When rhombohedral CNNaO (space group R3m) (under 5 GPa) is calculated with DFT (LDA), the atomic volume is 11.5 A^3/atom. Experimentally, CNNaO (R3m) at ambient pressure has a volume of 13.93 Å³/atom (diffraction).

When cubic Ba$_{3}$Cl$_{3}$P (space group Pm$\bar{3}$m) is calculated with r2SCAN+rVV10, the ρ$_{calc}$ is 3.55 g/cm^3, the energy relative to competing phases is 62 meV atom⁻¹ and the cohesive energy (E$_{coh}$) is 4.40 eV/atom.

When Co2PtNi2 (space group R3m) (+1.2% biaxial strain in the (0001) plane) is calculated with PET-OMat-S (machine-learned potential), the E$_{strained}$ − E$_{unstrained}$ is 4.666 meV atom⁻¹ and the mean in-plane stress σ$_{∥}$ (positive = tensile) is 5.017 GPa.

We ran DFT (PBEsol) on orthorhombic AlGa$_{2}$N$_{3}$ (space group Immm) (under uniaxial strain of -3% in the [100] direction) and found that its lattice parameter a is 2.859 angstrom, its b-axis lattice constant is 4.230 angstrom, its c is 8.822 angstrom, its ρ$_{calc}$ is 6.489 g/cm^3, its mean nearest-neighbor separation is 2.035 angstrom and its shortest N–neighbor distance in the first coordination shell is 2.015 angstrom.

We ran hybrid DFT (HSE06) on trigonal B$_{2}$NaO$_{6}$Rb$_{2}$Sc (space group P$\bar{3}$m1) (remark: without LO-TO splitting) and found that its ω$_{max}$(Γ) is 1188 cm^-1.

When GaBP2 (space group R3m) (+3.6% shear strain between [0001] and [1-100]) is calculated with DFT (PBEsol), the incompressibility is 111 GPa.

When HfTa2Mo2C5 (space group C2/m) is calculated with DFT (PBE), the polycrystalline shear modulus in the Voigt-Reuss-Hill approximation is 190.7 GPa, the isotropic Young's modulus in the Voigt–Reuss–Hill (VRH) scheme is 471.3 GPa, the Poisson's ratio (Hill) is 0.236, the polycrystalline longitudinal sound velocity is 6.837 km s⁻¹, the transverse acoustic velocity v$_{T}$ in polycrystalline form is 4.021 km s⁻¹ and the Θ$_{D}$ (elastic) is 593.8 K.

When RbMoO2N (space group Cm) is calculated with at 0 K, r2SCAN, the largest component of the clamped Pockels tensor is 124.74 pm/V, the maximum clamped electro-optic figure of merit n³r is 1416.7 pm/V and the largest clamped electro-optic figure of merit n³r/ε with ε along the field is 37.24 pm/V.

When cubic BTO is calculated with DFT (LDA) (remark: doubtful), the hole effective mass m$_{h}$* harmonically averaged over directions is 1.085 m0.

When hexagonal molybdenum monoarsenide (MoAs) (space group P$\bar{6}$m2) is calculated with r2SCAN+rVV10, the net spin moment is 0.00 μ_B/atom.

When Rb2ZnSnS4 (space group I-4) is calculated with DFT (PBEsol), the net spin moment is 0.00 μ_B/atom.

When rhombohedral Cu$_{3}$GdPt$_{2}$ (space group R3m) is calculated with r2SCAN+rVV10 (remark: the magnetic order is undecided), the maximum local moment m$_{max}$ is 7.03 μB, the volume magnetization μ$_{0M}$ is 0.91 T, the magnitude of the spin polarization at the Fermi level is 20 % and the ferromagnetic stabilization energy relative to the lowest competing magnetic order is 3 meV per magnetic atom.

We ran DFT (r2SCAN) on monoclinic Ni$_{2}$P$_{2}$TiZr (space group P2$_{1}$/m) and found that its atomic volume is 13.2 A^3/atom.

When MgZn (space group Fd-3m) is calculated with DFT (r2SCAN), the formation enthalpy is 0.04 eV/atom. Measurements on MgZn (phase not stated) find a formation enthalpy of -4 kcal/mol (298 K).

When Mn2FeB4 (space group Immm) is calculated with DFT (r2SCAN), the maximum local moment m$_{max}$ is 2.50 μB, the volume magnetization μ$_{0M}$ is 1.48 T, the magnitude of the spin polarization at the Fermi level is 14 % and the ferromagnetic stabilization energy relative to the lowest competing magnetic order is 75.7 meV per magnetic atom.

We ran DFT (r2SCAN) on hexagonal As$_{2}$GePd$_{3}$Sc$_{3}$ (space group P$\bar{6}$2m) and found that its atomic volume is 17.1 A^3/atom.